Within r²SCAN+D4, AlB2P2As (space group I-4m2, tetragonal) is found to have a hole mass (harmonic mean over directions) of 0.286 m_e, a shear modulus (Hill average) of 97.79 GPa, a Young's modulus (Hill average) of 233.8 GPa, an elastic constant C11 of 269.0 GPa and an elastic constant C12 of 28.50 GPa.

fluorite CdF2 (space group Fm-3m, cubic) (+0.8% biaxial strain in the (001) plane) was studied in DFT-PBEsol (remark: doubtful), where its hole mass (harmonic mean over directions) equals 2.750 m_e.

Within DFT (LDA), C (space group Fd-3m, cubic) (+2% biaxial strain in the (001) plane, other dimensions held) is found to have a hole mass (harmonic mean over directions) of 0.335 m_e, an energy relative to the unstrained cell of 16.12 meV/atom and a mean in-plane stress, positive in tension of 23.06 GPa. In experiments on unstrained C (diamond, Fd-3m), the hole mass is 0.75 m_e (300 K, density-of-states).

Within DFT-PBE, BeZnS2 (space group P-4m2, tetragonal) (-0.5% uniaxial strain along [100]) is found to have a hole mass (harmonic mean over directions) of 0.450 m_e, an energy relative to the unstrained cell of 0.187 meV/atom and a uniaxial stress, positive in tension of -0.600 GPa.

Within TASK, stishovite (SiO2) (space group P4_2/mnm, tetragonal) (at 4 GPa) is found to have a hole mass (harmonic mean over directions) of 1.238 m_e.

Within DFT-PBEsol, Sr2GaNbO6 (space group Fm-3m, cubic) (remark: doubtful) is found to have a hole mass (harmonic mean over directions) of 1.180 m_e.

Within GLLB-SC, BN (space group F-43m) (+2% biaxial strain in the (001) plane, other dimensions held) is found to have a hole mass (harmonic mean over directions) of 0.548 m_e.

antifluorite Na2Se was studied in DFT-PBE, where its hole mass (harmonic mean over directions) equals 0.766 m_e.

wurtzite CdSe (space group P63mc) (at 1 GPa) was studied in DFT-PBE, where its hole mass (harmonic mean over directions) equals 0.177 m_e. As measured, CdSe (P63mc) at ambient pressure has a hole mass of 0.6 m_e (density-of-states).

Within r²SCAN+D4, rock-salt NaF (space group Fm-3m, cubic) (-3% uniaxial strain along [110], other dimensions held) is found to have a hole mass (harmonic mean over directions) of 2.316 m_e, an energy relative to the unstrained cell of 4.205 meV/atom and a uniaxial stress, positive in tension of -3.526 GPa.

antifluorite Li2Se (space group Fm-3m, cubic) (at 6 GPa) was studied in vdW-DF-cx, where its hole mass (harmonic mean over directions) equals 0.550 m_e.

Ga5P2AsSb2 (space group Cm) was studied in rev-vdW-DF2 (remark: doubtful: the gap is so narrow that the bands may be inverted), where its hole mass (harmonic mean over directions) equals 0.061 m_e.

Within DFT-PBEsol, rock-salt NaCl is found to have a hole mass (harmonic mean over directions) of 1.240 m_e.

alpha-LiFeO2-type LiInO2 was studied in DFT-PBEsol, where its hole mass (harmonic mean over directions) equals 1.024 m_e.

zinc-blende CdTe (at 2 GPa) was studied in PW91, where its hole mass (harmonic mean over directions) equals 0.160 m_e. When CdTe (F-43m) at ambient pressure is measured, the hole mass is 0.72 mₑ (of the heavy hole).

Within DFT-PBEsol, TiNiSi (space group F-43m, cubic) is found to have a hole mass (harmonic mean over directions) of 1.143 m_e, a shear modulus (Hill average) of 100.5 GPa, a Young's modulus (Hill average) of 252.1 GPa, an elastic constant C11 of 289.2 GPa and an elastic constant C12 of 112.0 GPa.